Computed values

When hexagonal ordered Hf0.75Zr0.25N (P63/mmc) is calculated with DFT (r2SCAN), the mean atomic volume is 12 Å3/atom.
We ran DFT (PBEsol) on Be4Si2O7(OH)2 (Cmc21) and found that its mean atomic volume is 9 Å3/atom. When Be4Si2O7(OH)2 (Cmc21) is measured, the volume is 8.94 Å³/atom (diffraction).
We ran DFT (r2SCAN) on tetragonal zirconium tantalum oxide (ZrTaO4) (I41md) and found that its mean atomic volume is 12 Å3/atom.
We ran revPBE on orthorhombic dimolybdenum carbide and found that its mean atomic volume is 13 Å3/atom.
We ran DFT (r2SCAN) on monoclinic Cu3Te2S2 (C2/m) and found that its mean atomic volume is 20 Å3/atom.
When orthorhombic SrMgHfPt2 intermetallic (F222) is calculated with MACE-MPA-0 (machine-learned potential), the mean atomic volume is 23 Å3/atom.
We ran DFT (r2SCAN) on hexagonal scandium gold silicide (ScAuSi) (P-62m) and found that its mean atomic volume is 17 Å3/atom. Experiment gives ScAuSi (P-6m2) a volume of 17.42 Å³/atom (diffraction).
When CuAgZnSiTe4 (I-4) is calculated with B3PW91, the mean atomic volume is 29 Å3/atom.
We ran DFT (r2SCAN) on monoclinic Zr2Fe2GeSiC (Cm) and found that its mean atomic volume is 14 Å3/atom.
We ran r2SCAN+rVV10 on HgGaSbTe (R3m) and found that its mean atomic volume is 31 Å3/atom.
When Zn4STe3 (I-42m) is calculated with r2SCAN+D4+SOC, the mean atomic volume is 26 Å3/atom.
When monoclinic InSnSiSb (Pm) is calculated with r2SCAN+rVV10, the mean atomic volume is 31 Å3/atom.
We ran BEEF-vdW on trigonal TaPdTe3S (P3m1) and found that its mean atomic volume is 26 Å3/atom.
When hexagonal lithium iodate (LiIO3) (P63) is calculated with DFT-LDA, the mean atomic volume is 12 Å3/atom. As measured, it has a volume of 13.44 Å³/atom (diffraction).
When monoclinic Sc(O2)(PO4) (P21/c) is calculated with DFT (r2SCAN), the mean atomic volume is 17 Å3/atom.
We ran PET-OMat-S (machine-learned potential) on trigonal palladium nickel telluride (Pd2NiTe6) (P-31m) and found that its mean atomic volume is 25 Å3/atom.
We ran hybrid DFT (HSE06) on hexagonal titanium rhodium platinum germanide (Ti2RhPtGe2) (P-6m2) and found that its mean atomic volume is 15 Å3/atom.
We ran hybrid DFT (HSE06) on orthorhombic molybdenum triselenide (MoSe3) (Imma) and found that its mean atomic volume is 22 Å3/atom.
We ran DFT (PBEsol) on monoclinic La5Sn4 intermetallic (C2/m) and found that its mean atomic volume is 31 Å3/atom. Measurements on La5Sn4 (Pnma) find a volume of 32.83 Å³/atom (diffraction).
We ran DFT (r2SCAN) on monoclinic La2PtGa intermetallic (P21/m) and found that its mean atomic volume is 27 Å3/atom.
When trigonal barium lead zirconium oxide (Ba3PbZr2O9) (P-3m1) is calculated with DFT (r2SCAN), the mean atomic volume is 15 Å3/atom.
We ran DFT (r2SCAN) on tetragonal copper tin phosphide (CuSnP2) (I-42d) and found that its mean atomic volume is 21 Å3/atom.
When ramsdellite TiO2 (Pnma) is calculated with r2SCAN+U, the mean atomic volume is 11 Å3/atom. In experiments on TiO2 (Pnma), the volume is 11.43 Å³/atom (diffraction).
We ran DFT (r2SCAN) on Sn2GeSi (P3m1) (+0.75% biaxial strain in the (11-20) plane) and found that its mean atomic volume is 28 Å3/atom.
When a randomly mixed alloy of ZnSn(Sb1−xAsx)2 (x = 0.25) (I-42d) is calculated with r2SCAN+rVV10, the mean atomic volume is 29 Å3/atom.
We ran DFT (r2SCAN) on hexagonal CaNi2Ir3 intermetallic (P6/mmm) and found that its mean atomic volume is 16 Å3/atom.
When MnAu4Zn3 (I4/mmm) is calculated with DFT (r2SCAN), the mean atomic volume is 16 Å3/atom.
We ran optB86b-vdW on Ge2STe (R3m) (+1.5% biaxial strain in the (0001) plane) and found that its mean atomic volume is 24 Å3/atom.
We ran DFT (r2SCAN) on Y2Pt3InAl4 (P-4m2) and found that its mean atomic volume is 19 Å3/atom.
We ran DFT (PBEsol) on FeNiSi (Pnma) and found that its mean atomic volume is 10 Å3/atom.
We ran r2SCAN+U on Tl2PbCu(NO2)6 (Fmmm) and found that its mean atomic volume is 14 Å3/atom. When Tl2PbCu(NO2)6 (Fm-3) is measured, the volume is 14.06 Å³/atom (diffraction).
When molybdenum trioxide-II (P21/m) (+1.5% uniaxial strain along [100]) is calculated with rev-vdW-DF2, the mean atomic volume is 13 Å3/atom. Experimentally, unstrained MoO3 (Pnma) has a volume of 12.69 Å³/atom (diffraction).